CaMgC2O6 [R32]
functional: HSE06 hybrid DFT
atomic volume: 11.0 Å3/atom
experiment: CaMgC2O6 (R-3): volume 10.69 Å³/atom (diffraction)

Hg3B2O6 [R-3c]
functional: r2SCAN+rVV10
crystal density: 8.19 g/cc
decomposition energy ΔEd (compound minus competing phases): -20 meV per atom
crystal binding energy relative to isolated atoms: 4.35 eV/atom

CrMgRb2F6 [Cmmm]
functional: r2SCAN+U
formation energy: -3.21 eV/atom

CrBeO3H [P-3m1]
functional: r2SCAN+rVV10
highest magnetic moment on any atom: 2.35 Bohr magnetons
volume magnetization μ0M: 0.00 T
energy gain of the FM state over the most stable alternative spin configuration: -82 meV per magnetic atom

beta-TeI [C2/m]
functional: derived from G₀W₀@r2SCAN
calculated G₀W₀ quasiparticle band gap: 1.41 eV
experiment: band gap 0.78 eV (β, single crystal, thermal gap from conductivity, electrical conductivity vs temperature)

Ge2TeI2 [P-3m1]
functional: r2SCAN, of the electrons alone
refractive index n: 3.689
linear birefringence: 1.271

beta-Sn [I41/amd], +1.5% biaxial strain in the (001) plane
functional: GGA-PBE
lowest zone-centre optic mode frequency (negative when imaginary): 31.67 1/cm

V2TaN3 [P-6m2]
functional: GGA-PBEsol
elastic stiffness c44: 261.5 GPa
Poisson's ratio νH in the Hill approximation: 0.203
longitudinal wave speed cL in a polycrystal: 8.451 km/s
speed of sound (shear waves, polycrystal): 5.157 km/s
θD from the mean sound velocity: 809.7 K

GaYN2 [P-4m2], +1.5% biaxial strain in the (110) plane
functional: PW91
calculated energy band gap: 0.38 eV

B2NP [Cm]
functional: PBE+D3(BJ)
lowest zone-centre optic mode frequency (negative when imaginary): 280.2 1/cm

BiSrTe2Br [P3m1]
functional: HSE06+D3
calculated energy band gap: 1.81 eV

Pt5Ir2Ni7Ta6 [Cm]
functional: r2SCAN meta-GGA
crystal density: 16.73 g/cc
crystal binding energy relative to isolated atoms: 6.70 eV/atom
DOS at the Fermi level: 0.399 per eV per atom

ordered Cd0.5Hg0.5Te [P-4m2]
functional: WC
remark: doubtful: it includes the strain energy of another functional's geometry
ΔH_mix relative to CdTe (F-43m) and HgTe (F-43m): 4.525 meV per atom

AgZr2 [I4/mmm], -0.75% biaxial strain in the (001) plane
functional: EAM (force field)
remark: doubtful: it relaxed to a cell whose proportions differ from the given one's by over 8%; without LO-TO splitting
highest-frequency Γ mode without LO–TO splitting: 180 1/cm

TiSe [P63/mmc]
functional: GGA-PBEsol
magnetic moment per atom: 0.00 μB/atom

hcp Zr
functional: r2SCAN meta-GGA
ρph(300 K) in the ab plane: 44.02 micro-ohm cm
e-ph resistivity at 300 K (I ∥ c): 37.49 micro-ohm cm
electron-phonon mass enhancement parameter λ: 0.524
electronic mean free path ℓ at 300 K: 3.966 nm
experiment: resistivity 40.5 μΩ cm (hcp, 273 K), resistivity 40 μΩ cm (hexagonal, 273 K), electron–phonon coupling constant 0.41 (hcp)